Calculations on CaTaO2N (Pmc21) with HSE06 yield a calculated lowest direct bandgap of 2.74 eV, a calculated energy gap including spin-orbit interaction of 2.64 eV and a calculated minimum direct band gap with spin-orbit coupling of 2.70 eV. Experiment gives CaTaO2N (Pnma) an optical gap of 2.4 eV (powder, diffuse reflectance onset).

With HSE06, we obtain for C10H6CrO5 (P-1, triclinic) a calculated lowest direct bandgap of 3.39 eV and a calculated energy gap including spin-orbit interaction of 3.36 eV.

Calculations on CsGaSb2 (C2/c, monoclinic) with r2SCAN+rVV10 yield a calculated lowest direct bandgap of 0.51 eV and a calculated energy gap including spin-orbit interaction of 0.27 eV.

Calculations on CaCdSe2 (R-3m) with HSE06 yield a calculated lowest direct bandgap of 2.72 eV.

With HSE06, we obtain for stannite-type Cu2CdSnS4 a calculated lowest direct bandgap of 1.09 eV. In experiments on Cu2CdSnS4 (I-42m), the band gap is 1.45 eV.

Calculations on beta-Li2SO4 (P21/c, monoclinic) with HSE06 yield a calculated lowest direct bandgap of 8.16 eV.

With HSE06, we obtain for Cs4ZnBi2 (C2221, orthorhombic) a calculated lowest direct bandgap of 1.33 eV, a calculated energy gap including spin-orbit interaction of 0.66 eV and a calculated minimum direct band gap with spin-orbit coupling of 0.89 eV.

With HSE06, we obtain for Na2Al(OH)4Cl (P4/nmm, tetragonal) a calculated lowest direct bandgap of 6.48 eV and a calculated energy gap including spin-orbit interaction of 6.48 eV.

With HSE06, we obtain for NaAuF6 (R-3) a calculated lowest direct bandgap of 4.54 eV, a calculated energy gap including spin-orbit interaction of 4.50 eV and a calculated minimum direct band gap with spin-orbit coupling of 4.50 eV.

With HSE06, we obtain for KMgBO3 (P213, cubic) a calculated lowest direct bandgap of 6.37 eV.

With GW (G₀W₀@r2SCAN), we obtain for Sr2InSbO6 (P21/c, monoclinic) a calculated lowest direct bandgap of 4.18 eV, a quasiparticle weight at the valence band maximum of 0.77, a CBM quasiparticle weight Z of 0.83, a calculated energy gap including spin-orbit interaction of 4.14 eV and a calculated minimum direct band gap with spin-orbit coupling of 4.19 eV. In experiments on it, the band gap is 4.2 eV (powder, diffuse reflectance) and the optical gap is 4.0 eV (roughly, leaving aside a weak absorption at lower energies, at room temperature, by diffuse reflectance, on a powder).

Calculations on ordered RbK0.5Li0.5Te (Ibam, orthorhombic) with HSE06 yield a calculated lowest direct bandgap of 2.88 eV, a calculated energy gap including spin-orbit interaction of 2.64 eV and a calculated minimum direct band gap with spin-orbit coupling of 2.64 eV.